Simulation summary

At the r2SCAN meta-GGA level, BaMg2AgGa [I4mm, #107] shows a bulk modulus of 39 GPa.

According to r2SCAN meta-GGA, Bi2TeS3 [P1, #1] has a bulk modulus of 17 GPa.

According to r²SCAN+rVV10, Rh3AsSe7 [R3, #146] has a bulk modulus of 98 GPa.

According to HSE06 hybrid DFT, Ca2Rh3As [R-3m, #166] has a bulk modulus of 126 GPa.

According to r2SCAN meta-GGA, BiAuOTe [P4/nmm] has a bulk modulus of 78 GPa.

At the r²SCAN+U level, CuMg14CoO16 [Pmmm] shows a bulk modulus of 169 GPa.

At the r2SCAN meta-GGA level, Li2YCuP2 [P3m1] shows a bulk modulus of 85 GPa.

At the PBE0, Reuss's bound, as under hydrostatic pressure level, crocoite (lead chromate) shows a bulk modulus of 32 GPa. In experiments on it, the bulk modulus is 57 GPa (powder, 295 K, X-ray diffraction in a diamond cell).

According to r2SCAN meta-GGA, Ba2BiGa11O20 [Cm, #8] has a bulk modulus of 99 GPa.

At the r2SCAN meta-GGA level, Y3Pd7Ge4 [C2/m] shows a bulk modulus of 129 GPa.

According to r²SCAN+rVV10, Sc2ZrN3 [Immm, #71] has a bulk modulus of 235 GPa.

At the PET-OMAD-S (machine-learned potential) level, Cs2Zn2SnTe4 [C2/m, #12] shows a bulk modulus of 22 GPa.